Crystal & Symmetry & Theory & Result & measured \\
\hline
Ba0.5Pb0.5ZrO3/SrZrO3 on PbHfO3(001) & - & a dielectric-dependent hybrid with spin–orbit coupling & valence band offset Ev(Ba0.5Pb0.5ZrO3) − Ev(SrZrO3) 1.043 eV; calculated band gap of Ba0.5Pb0.5ZrO3 4.237 eV; calculated band gap of SrZrO3 5.925 eV & - \\
2H-BaMnO3 & P63/mmc, #194 & r²SCAN+U & largest atom-resolved magnetic moment 2.54 μB; magnetic polarization J 0.00 T; energetic preference for ferromagnetism over the lowest-lying alternative ordering -106 meV per magnetic atom & ordered moment 1.31 μB (for Mn, 1.7 K, neutron powder diffraction) \\
Nb4In2CN & P-3m1 & DFT (r2SCAN) & absorption cross section per particle volume (C_abs/V) for a small sphere immersed in water, 400 to 700 nm 12 μm²/μm³; absorption cross section per particle volume (C_abs/V) for a small sphere immersed in water, 700 to 1350 nm 6.1 μm²/μm³ & - \\
C7H3NO4Pb & P21/c, #14 & r²SCAN+rVV10 shifted to the HSE06 gap & photon energy hν at the 1 per micron onset of direct absorption 4.30 eV; calculated E_onset − Eg 0.21 eV; photon energy hν at the 10 per micron onset of direct absorption 4.46 eV; α_dir(589 nm) 0.00 per μm; limiting efficiency of a 0.5-micrometre-thick solar cell based on the direct absorption spectrum 0.0 % & - \\